First-principles data

crystal; space group; functional; remark; result; lab value
PdSe₆Br₂; P1̄; rev-vdW-DF2; -; "b-axis length 7.597 Å; cell parameter along the c axis 7.999 Å; mass density 5.199 g/cm³; average distance from each atom to its closest neighbor 2.418 Å"; a = 4.395, b = 7.605, c = 7.992 Å (X-ray diffraction, on the paper's own axes)
Fe₄AlGaB₄; C2/m; DFT (r2SCAN); doubtful: two programs disagree under PBEsol; "b-axis length 5.740 Å; average distance between Ga and its 2 nearest neighbours 2.264 Å"; -
β-acetonitrile (C₂H₃N); -; HSE06+D3; -; "b-axis length 5.202 Å; cell parameter along the c axis 7.740 Å; mass density 1.129 g/cm³; average distance from each atom to its closest neighbor 1.112 Å; shortest N–neighbor distance in the first coordination shell 1.155 Å; longest N–X distance (X = first-shell neighbor) 1.155 Å"; a = 6.187, b = 5.282, c = 7.887 Å (206 K, diffraction, on the paper's own axes)